First-principles data

When GaAlS3 in Cc is calculated with r2SCAN, the highest linear electro-optical (Pockels) coefficient is 1.62 pm/V, the largest product of the cubed refractive index and the Pockels coefficient is 17.9 pm/V and the largest n³r divided by the dielectric constant along the field is 2.26 pm/V. We ran r2SCAN on Y$_3$Rh$_2$Au$_3$ in P$\bar{6}$2m and found that its shear modulus G is 37 GPa and its Young's modulus E is 100 GPa. We ran r2SCAN on Mg4HgS5 in Cmc21 and found that its self-trapping energy of the hole polaron is 0.28 eV and its separation between the STH level and the top of the valence band is 1.27 eV. We ran r2SCAN+rVV10 on MgRhP in P6$_3$/mmc and found that its bulk modulus B is 109 GPa. We ran r2SCAN on ScTiSb in I4/mmm and found that its Sc 3d contribution to N(E$_F$) in states per eV per Sc atom is 0.92, its Ti 3d contribution to N(E$_F$) in states per eV per Ti atom is 0.90, its Sb 5s contribution to N(E$_F$) in states per eV per Sb atom is 0.003 and its Sb 5p contribution to N(E$_F$) in states per eV per Sb atom is 0.054. When Y$_2$ScRh$_3$Ni$_3$In$_3$ in Imm2 ((010) in-plane biaxial strain of +1%, no out-of-plane cell relaxation) is calculated with r2SCAN (remark: without LO-TO splitting), the top zone-centre optical mode is 226 1/cm. We ran r2SCAN+rVV10 with HSE06 band edges on Ac$_3$Si$_2$S$_8$I in C2/c (remark: only lower bounds) and found that its p-type doping limit above the VBM is 0.33 eV and its n-type pinning energy below the conduction band minimum is 0.75 eV. When Cs2Co3ScF12 in P-1 is calculated with r2SCAN+U, the ΔE$_{hull}$ is 0.0 meV per atom and the ρ is 4.10 g/cc. When Pb$_{Bi}$ in TbBi$_2$O$_4$Br in P4/mmm is calculated with HSE06 (remark: 4f levels left out), the (+/0) thermodynamic transition level above the valence band edge is 0.30 eV, the (+/0) thermodynamic transition level below the conduction band edge is 1.97 eV, the (0/-) thermodynamic transition level above the valence band edge is 0.50 eV and the (0/-) thermodynamic transition level below the conduction band edge is 1.77 eV. We ran r2SCAN on Y2Co3Ga5 in Ibam and found that its number of 4d electrons per yttrium atom in filled states is 2.2, its centroid of the occupied Y 4d PDOS (E$_F$ = 0) is -2.42 eV, its number of 3d electrons per cobalt atom in filled states is 7.9, its centroid of the occupied Co 3d PDOS (E$_F$ = 0) is -1.64 eV, its number of 4s electrons per gallium atom in filled states is 1.1 and its centroid of the occupied Ga 4s PDOS (E$_F$ = 0) is -6.57 eV. When the YbRhSn(10$\bar{1}$0) surface in P$\bar{6}$2m (top layer Yb, then Rh) is calculated with r2SCAN, the surface energy per unit area is 1.30 J m-2. When V2Sn in I4/mmm (-2% biaxial strain in the (100) plane) is calculated with r2SCAN, the electronic density of states near the Fermi level (within about 0.2 eV) is 0.601 states/eV per atom, the avg. Fermi velocity v$_F$ is 3.470 10⁵ m/s, the strain energy is 9.397 meV per atom and the mean in-plane normal stress in the tension-positive convention is -4.999 GPa. When NiFeV4O12 in C2 is calculated with r2SCAN+U and HSE06, the max. longitudinal piezo coefficient e is 0.13 C m⁻², the longitudinal piezoelectric d constant maximised over direction is 3.9 pC/N, the maximum shear piezoelectric charge constant is 11.8 pC/N, the hydrostatic charge coefficient d$_h$ (absolute value) is 0.5 pC/N, the maximum longitudinal piezoelectric voltage coefficient is 44.2 mV m/N and the square of the maximum thickness-mode electromechanical coupling factor is 0.2 %. When the (1-11) surface of SrCo2(PO4)2 in P-1 (ending in O over Co) is calculated with r2SCAN+U, the Δz of surface O (positive away from the slab center) is 0.01 Å. We ran HSE06 on rhombohedral AgMgAc$_2$SbAs$_2$ in No. 160 and found that its calculated direct gap E$_g$^dir is 1.32 eV. When the (Mg$_{C}$ + N$_{C}$) complex in cubic diamond (C) is calculated with HSE06, the pairing energy for (Mg$_{C}$-N$_{C}$)$^{+}$ formed from Mg$_{C}^{0}$ + N$_{C}^{+}$ (positive = bound) is 3.21 eV, the pairing energy for (Mg$_{C}$-N$_{C}$)$^{0}$ formed from Mg$_{C}^{-}$ + N$_{C}^{+}$ (positive = bound) is 3.99 eV and the pairing energy for (Mg$_{C}$-N$_{C}$)$^{-}$ formed from Mg$_{C}^{2-}$ + N$_{C}^{+}$ (positive = bound) is 4.79 eV. When CsSbS2 in P21/c is calculated with r2SCAN+rVV10, the average Cs vibrational frequency ω$_{av}$ is 55 1/cm, the average Sb vibrational frequency ω$_{av}$ is 113 1/cm and the average S vibrational frequency ω$_{av}$ is 194 1/cm. We ran r2SCAN on Mg$_3$Ir$_2$In$_3$ in P$\bar{6}$2m and found that its C$_{abs}$/V of a small sphere in water (400–700 nm) is 16 μm²/μm³ and its C$_{abs}$/V of a small sphere in water (700–1350 nm) is 3.0 μm²/μm³. When Sc$_3$CuO in Cmcm is calculated with r2SCAN, the elastic tensor component C$_{11}$ is 194 GPa, the elastic tensor component C$_{12}$ is 71.2 GPa, the elastic tensor component C$_{13}$ is 68.9 GPa, the elastic tensor component C$_{22}$ is 161 GPa, the elastic tensor component C$_{23}$ is 74.1 GPa and the elastic tensor component C$_{33}$ is 181 GPa. When Fe$_5$Co$_2$Ni in I4/mmm ((001) biaxial strain, ε = -2%) is calculated with BEEF-vdW, the net magnetic moment μ is 2.18 μB per atom. When Sr$_3$Mn$_2$NbO$_9$ in P$\bar{3}$m1 is calculated with r2SCAN+U shifted to the HSE06 gap, the calculated absorption threshold measured from the band-gap energy is 0.21 eV, the energy at which direct absorption first reaches 10 per micrometre is 1.95 eV and the maximum theoretical PV efficiency for a 0.5-micrometer-thick absorber (direct absorption only) is 23.1 %. We ran r2SCAN+rVV10 on AgAuSe$_4$ in P2$_1$/m and found that its elastic tensor component C$_{46}$ is 5.7 GPa. We ran r2SCAN on beta-MoB$_2$ and found that its average linear thermal expansion coefficient at 300 K is 4.8 10⁻⁶/K, its mean α$_L$ (300–1000 K) is 6.5 10⁻⁶/K, its coefficient of thermal expansion at 300 K in the full quasiharmonic approximation is 4.9 10⁻⁶/K, its Grüneisen parameter γ at 300 K is 1.47, its thermal pressure coefficient γ$_V$ at 300 K is 4.3 MPa/K and its ZPE-induced relative change in equilibrium volume is 0.77 % of volume. When it is measured, the linear thermal expansion coefficient is 6.8 10⁻⁶/K (powder, along c, 300 K, high-temperature X-ray diffraction). When the mu-phase Ta$_7$Fe$_6$(10$\bar{1}$1) surface (top layer Ta, then 2 Fe) is calculated with r2SCAN, the work function Φ is 4.13 eV.